r2SCAN+rVV10 gives NaLiBa2Sb2 (sodium lithium barium antimonide) (space group Pmma) a net magnetization of 0.00 Bohr magnetons per atom. r2SCAN+rVV10 gives Na6LiP5O16 (space group Cc) a net magnetization of 0.00 Bohr magnetons per atom. r2SCAN+rVV10 gives HfSnSe3 (space group Pnma) a net magnetization of 0.00 Bohr magnetons per atom. r²SCAN gives lithium metathiogermanate (Li2GeS3) (space group Cmc21) a net magnetization of 0.00 Bohr magnetons per atom. r²SCAN predicts that KNaSn4 (space group F-43m) has a net magnetization of 0.00 Bohr magnetons per atom. GGA-PBE gives the Li-Ca-Pb compound LiCaPb (space group P-6m2) a net magnetization of 0.00 Bohr magnetons per atom. r²SCAN predicts that tantalum diphosphide (TaP2) (space group Cmc21) has a net magnetization of 0.00 Bohr magnetons per atom. r²SCAN predicts that YThB4 (yttrium thorium boride) (space group Immm) has a net magnetization of 0.00 Bohr magnetons per atom. r2SCAN+rVV10 gives TiOSe (space group P213) a net magnetization of 0.00 Bohr magnetons per atom. GGA-PBE predicts that Ni2Mn5O12 (space group P-1) has a net magnetization of 0.58 Bohr magnetons per atom. GGA-PBE predicts that HfTaC2 (hafnium tantalum carbide) (space group R-3m) has a net magnetization of 0.00 Bohr magnetons per atom. GGA-PBE gives LuNbCo2Sb2 (space group I-42d) a net magnetization of 0.00 Bohr magnetons per atom. r2SCAN+U gives Mn7O6F2 (space group P2/m) a net magnetization of 0.00 Bohr magnetons per atom. r²SCAN gives cubic zinc sulfide a net magnetization of 0.00 Bohr magnetons per atom. r²SCAN gives CsLiSe (space group P213) a net magnetization of 0.00 Bohr magnetons per atom. r²SCAN predicts that rhodium vanadate (RhVO4) (space group Cmmm) has a net magnetization of 0.03 Bohr magnetons per atom. r²SCAN predicts that rhombohedral Y2Fe17 (space group R-3m) has a net magnetization of 2.26 Bohr magnetons per atom. In the lab, it shows a saturation moment per atom of 1.737 μB (10 K, neutron powder diffraction). r²SCAN predicts that MnNb4N5 (manganese niobium nitride) (space group Cmcm) has a net magnetization of 0.00 Bohr magnetons per atom. r2SCAN+D4 predicts that ScCO3(OH) (space group C2/m) has a net magnetization of 0.00 Bohr magnetons per atom. r2SCAN+rVV10 gives Cs3In2Br9 (cesium indium bromide) (space group P63/mmc) a net magnetization of 0.00 Bohr magnetons per atom. GGA-PBEsol gives the Mg-Pt-Cd compound Mg2PtCd (space group Fm-3m) a net magnetization of 0.00 Bohr magnetons per atom. GGA-PBE predicts that Sc3BiN (scandium bismuth nitride) (space group Pm-3m) has a net magnetization of 0.00 Bohr magnetons per atom. r2SCAN+rVV10 gives BaAuSi (barium gold silicide) (space group P63/mmc) a net magnetization of 0.00 Bohr magnetons per atom. r²SCAN gives sodium trichloride (NaCl3) (space group Pa-3) a net magnetization of 0.00 Bohr magnetons per atom. r²SCAN predicts that TiRuAs (space group Pnma) has a net magnetization of 0.00 Bohr magnetons per atom. r²SCAN gives Hg2InSe3I (space group P21) a net magnetization of 0.00 Bohr magnetons per atom. HSE06+D3 predicts that Si4CH3Cl (space group P3) has a net magnetization of 0.00 Bohr magnetons per atom. GGA-PBE predicts that Pb2SnF6 (space group Cmcm) has a net magnetization of 0.00 Bohr magnetons per atom. WC gives the Fe-Co-Ni compound Fe2CoNi (space group Pmmm) (uniaxial strain ∥ [010]: +0.5%) a net magnetization of 1.84 Bohr magnetons per atom. r²SCAN gives HfOs2B (hafnium osmium boride) (space group Pnma) a net magnetization of 0.00 Bohr magnetons per atom. r²SCAN gives the V-Cu-Al compound VCuAl (space group Imma) a net magnetization of 0.00 Bohr magnetons per atom. r²SCAN predicts that Sr4Mn2Cr2O11 (space group I4mm) has a net magnetization of 0.35 Bohr magnetons per atom.